DFT results

Ta2FeB2 [P4/mbm] / r2SCAN meta-GGA / mean atomic volume: 11.3 Å³ per atom
Mo4W5 [I4/mmm] / r2SCAN meta-GGA / mean atomic volume: 15.8 Å³ per atom
AlZnAg2Se4 [I-4] / r2SCAN+rVV10 / mean atomic volume: 24.1 Å³ per atom
CaAgAs [P-62m] / r2SCAN meta-GGA / mean atomic volume: 21.4 Å³ per atom; vs observed: volume 21.32 Å³/atom (diffraction)
Bi2Na3SbS6 [C2/m] / r2SCAN meta-GGA / mean atomic volume: 23.6 Å³ per atom
Na3AuO [Pm-3m] / r2SCAN meta-GGA / mean atomic volume: 18.7 Å³ per atom
CuNb4S8 [F-43m] / GGA-PBEsol / mean atomic volume: 18.3 Å³ per atom
V2MoBaO8 [P-3m1] / GGA-PBEsol (remark: doubtful) / mean atomic volume: 15.6 Å³ per atom
cubic NaClO3 / PET-MAD (a learned potential that was trained on r2SCAN), at its own relaxed structure and not DFT's / mean atomic volume: 13.9 Å³ per atom; vs observed: volume 14.24 Å³/atom (diffraction)
PtPd2V [P4/mmm], -2.4% biaxial strain in the (100) plane / GGA-PBEsol / mean atomic volume: 13.9 Å³ per atom
In2ZnS2Se2 [P1], at 6 GPa / r2SCAN+SOC / mean atomic volume: 22.9 Å³ per atom
Al3Co2W3 [P-62m] / r2SCAN meta-GGA / mean atomic volume: 14.3 Å³ per atom
Ca5Pd2 [C2/c] / r2SCAN meta-GGA / mean atomic volume: 30.1 Å³ per atom
Ga3Mo3Ge2As [Fdd2] / r2SCAN+rVV10 / mean atomic volume: 15.0 Å³ per atom
GaScY2O6 [R-3] / SevenNet-l3i5+D3(BJ) (machine-learned potential) / mean atomic volume: 12.0 Å³ per atom
Cd2AuPtLa [P4/nmm] / r2SCAN meta-GGA / mean atomic volume: 22.9 Å³ per atom
ordered BaSi0.25Ge0.75 [Cm], -1.6% uniaxial strain along [010] / MACE-MPA-0 (machine-learned potential) / mean atomic volume: 32.9 Å³ per atom
Ta2LuYN4 [P-3m1], 1 + 1 superlattice / r2SCAN meta-GGA / mean atomic volume: 11.9 Å³ per atom
Ru7Ni [P-6m2], -1% biaxial strain in the (10-10) plane / PET-OMAD-S (machine-learned potential) / mean atomic volume: 12.8 Å³ per atom
Sc2PaIO8 [Cmmm] / r2SCAN meta-GGA / mean atomic volume: 13.3 Å³ per atom
Mo2W2PdPt7 [Pmm2], -0.75% biaxial strain in the (001) plane / GGA-PBEsol / mean atomic volume: 14.7 Å³ per atom
Li2CdI4 [P-42m], +2.4% biaxial strain in the (001) plane / SevenNet-0 (machine-learned potential) / mean atomic volume: 39.4 Å³ per atom
BaAg2Al [Cmcm] / BEEF-vdW / mean atomic volume: 26.9 Å³ per atom
Ta2Pd [P4/nmm], at 2 GPa / r2SCAN+rVV10+SOC / mean atomic volume: 16.6 Å³ per atom
MoTiGe [Pnma], -1% uniaxial strain along [010] / GGA-PBEsol / mean atomic volume: 15.4 Å³ per atom
ZrSbAs [P2/m] / r2SCAN+rVV10 / mean atomic volume: 24.1 Å³ per atom
TaKO3 [Pm-3m], +2.4% uniaxial strain along [001] / SevenNet-l3i5 (machine-learned potential) / mean atomic volume: 13.3 Å³ per atom; vs observed: unstrained TaKO3 (Pm-3m): volume 12.69 Å³/atom (298 K, diffraction)
ordered PtGe0.75Si0.25 [Pm] / r2SCAN meta-GGA / mean atomic volume: 16.1 Å³ per atom
ScGe3N5 [P63/m] / r2SCAN meta-GGA / mean atomic volume: 13.3 Å³ per atom
WTa2Si6 [C222] / r2SCAN meta-GGA / mean atomic volume: 14.0 Å³ per atom
TiAl2AuS5 [Pc] / r2SCAN+rVV10 / mean atomic volume: 19.2 Å³ per atom
BiMg4Sb2Te [R-3m] / optB86b-vdW / mean atomic volume: 29.1 Å³ per atom